Simulation summary

GaGe [F-43m], on the lattice of SnGe by r2SCAN => bulk modulus 17 GPa
La3HfAs4 [Cmmm] by r²SCAN+rVV10 => bulk modulus 85 GPa
AgTeS2O8 [C2/m] by r²SCAN+rVV10 => bulk modulus 36 GPa
InAuAs2 [P2/m] by PET-OMat-S (machine-learned potential) => bulk modulus 42 GPa
cubic Nb9Mo7 [#221] by r2SCAN => bulk modulus 218 GPa
YAGG (Y3Ga3Al2O12) by r2SCAN => bulk modulus 180 GPa
ZrCuSi2 [P4/nmm] by r2SCAN => bulk modulus 137 GPa
warwickite-type MgScO(BO3) by r2SCAN => bulk modulus 145 GPa
tetragonal W4Al [#87] by r2SCAN => bulk modulus 268 GPa
monoclinic MgAg2SnSSe3 [#8] by MACE-MPA-0 (machine-learned potential) => bulk modulus 42 GPa
CrPd4Cu [P4/mmm] by r2SCAN => bulk modulus 170 GPa
cubic V6PtSn [#200] by r2SCAN => bulk modulus 154 GPa
monoclinic NaLi2Nb3O6 [#8] by PBEsol => bulk modulus 156 GPa
rhombohedral LuBi3O6 [#148] by r2SCAN => bulk modulus 60 GPa
rhombohedral Bi2Te3 [R-3m] by r²SCAN+U+rVV10 => bulk modulus 29 GPa; vs lab value: bulk modulus 37.4 GPa (at room temperature)
Sc3Rh2Ga4 [C2/m] by r2SCAN => bulk modulus 114 GPa